Simulation summary

1. Hf3SiO8 (space group P-43m): DFT (PBEsol) mean atomic volume 10.2 Å3/atom
2. delafossite LuAgO2 (space group R-3m): HSE06 hybrid DFT mean atomic volume 15.9 Å3/atom
3. monoclinic SiO₂ (space group C2): DFT-LDA mean atomic volume 16.5 Å3/atom; vs measured: SiO2 (P3121): volume = 12.62 Å³/atom (diffraction)
4. monoclinic AuNO₂F₆ (space group P2/m), at 1 GPa: HSE06+D3(BJ) mean atomic volume 13.0 Å3/atom
5. orthorhombic MoFe₂Ge (space group Ama2): DFT (PBEsol) mean atomic volume 12.7 Å3/atom
6. cubic Fe₆Si₂H (space group Fm3̄m): r2SCAN meta-GGA mean atomic volume 10.6 Å3/atom
7. monoclinic La₈Co₂S (space group C2/m): r2SCAN meta-GGA mean atomic volume 30.9 Å3/atom
8. trigonal Sn₂Ge₇Si₃ (space group P3m1): DFT-LDA mean atomic volume 23.3 Å3/atom